{"compound": "hexagonal PbHgCa", "space_group": "P6_3/mmc", "system": "(10-10) face, outermost layer half a layer of Ca, subsurface HgPb", "method": "r2SCAN", "WF [eV]": 2.72}
{"compound": "trigonal H2CoO2", "space_group": "P-3m1", "system": "two-dimensional structure, 1 layer thick", "method": "LDA", "WF [eV]": 1.94}
{"compound": "tetragonal Al2Au7Ag", "space_group": "I4/mmm", "system": "(116) face", "method": "r2SCAN", "WF [eV]": 4.82}
{"compound": "tetragonal MgLa2", "space_group": "I4/mmm", "system": "(103) face", "method": "r2SCAN", "WF [eV]": 3.20}
{"compound": "orthorhombic W2Nb3B6", "space_group": "Cmmm", "system": "(111) face", "method": "r2SCAN", "WF [eV]": 4.41}
{"compound": "PtPdTe3S", "system": "sheet", "method": "HSE06", "remark": "doubtful", "WF [eV]": 4.23}
{"compound": "V2Mo2C3", "space_group": "C2/m", "system": "(31-1) surface", "method": "r2SCAN", "WF [eV]": 4.21}
{"compound": "hexagonal C", "space_group": "P6_3/mmc", "system": "(0001) face, outermost layer C, subsurface C and C", "expt.": "C (graphite (HOPG), P63/mmc): work function 4.56 eV ((0001) face, UPS secondary electron cut-off)", "method": "r²SCAN+rVV10", "WF [eV]": 4.33}
{"compound": "tetragonal CoMn3", "space_group": "I4/mmm", "system": "(001) face, outermost layer 2 Mn, subsurface Co", "method": "r2SCAN", "WF [eV]": 3.60}
{"compound": "tetragonal SnZnTi2", "space_group": "I4/mmm", "system": "(100) face, 4.0 Å thin film", "method": "r2SCAN", "WF [eV]": 4.08}
{"compound": "orthorhombic In2IrSr", "space_group": "Cmcm", "system": "(170) face", "method": "r2SCAN", "WF [eV]": 3.03}
{"compound": "hexagonal Be5Hf", "space_group": "P6/mmm", "system": "(30-31) face", "method": "r2SCAN", "WF [eV]": 4.28}
{"compound": "tetragonal AgTe2Se", "space_group": "I4mm", "system": "(001) face, outermost layer AgTe, subsurface TeSe", "method": "r²SCAN+rVV10", "WF [eV]": 4.08}
{"compound": "hexagonal CoFe2Mn", "space_group": "P-6m2", "system": "(11-20) face, 4.9 Å thin film", "method": "vdW-DF-C09", "WF [eV]": 3.65}
{"compound": "trigonal Ta7N9", "space_group": "P321", "system": "(10-10) face", "method": "r2SCAN", "WF [eV]": 4.33}
{"compound": "YGaGe", "space_group": "P3m1", "system": "(11-20) surface, 8.2 Å film", "method": "LDA", "WF [eV]": 4.31}